r²SCAN+rVV10 run on Pm-3n Mo3Ge(100) on Pm-3m AuZn(100) finished: W_sep = 3.47 J m⁻², shortest film–substrate distance = 2.49 Å, work function of Mo3Ge minus that of AuZn = -0.33 eV
DFT-r2SCAN run on La5Ir2Sb (I4/mcm) finished: volume = 29.1 Å^3/atom
r²SCAN+rVV10 run on RuAl(110)/PbWO4(001) interface (remark: this method failed its lab check) finished: W_sep = 1.05 J m⁻², metal–substrate work of adhesion Wa (not exceeding 2σ_metal) = 1.05 J m⁻², contact angle = 128 degrees
DFT-HSE06 run on C6H4Cl2CuN2S (P21/m), (010) surface, ending in Cl over Cu, from the bulk band edges finished: valence band maximum below the vacuum level = 7.32 eV
r²SCAN+SOC run on orthorhombic PtSi (Pnma, #62) finished: E_f = -0.66 eV atom⁻¹; vs observed: formation enthalpy = -120 kJ/mol (298.15 K)
r²SCAN+rVV10 run on Fddd TiSi2(111) on Pnma YScO3(001) finished: shortest film–substrate distance = 1.70 Å, interfacial dipole shift = 1.55 eV
DFT-r2SCAN run on orthorhombic Y3Ni4Si4 (yttrium nickel silicide) (Immm, #71) finished: Re εr at 633 nm wavelength = 5.9, imaginary part of the dielectric function at 633 nm = 17
r²SCAN+rVV10 run on Ba2TeS (P4/mmm) finished: energy offset between the first and second valence bands = 0.00 eV
DFT-HSE06 run on rhombohedral F3 O3 Tl3 W1 (R3, #146) finished: calculated Eg (direct) = 4.986 eV, hole effective mass mh* harmonically averaged over directions = 1.041 m_0
r²SCAN+rVV10 with HSE06 band edges run on orthorhombic In2Se3 (indium selenide) (Imm2, #44), Br_Se, site 2a at 0 0 0.28, in the growth that favours it most finished: ΔEf(q = +1) with the Fermi energy at the VBM = -0.28 eV, ΔEf(q = 0) with the Fermi energy at the VBM = 0.84 eV, ΔEf(q = -1) with the Fermi energy at the VBM = 2.35 eV
DFT-PBEsol run on La2InGa (P4/mmm), Cu substituting for Ga, 1 in 8 finished: ΔE_sub = 1.09 eV
DFT-r2SCAN run on cubic B3 O6 Si1 (Pa-3, #205) finished: rigidity modulus = 5 GPa, modulus of elasticity in tension = 11 GPa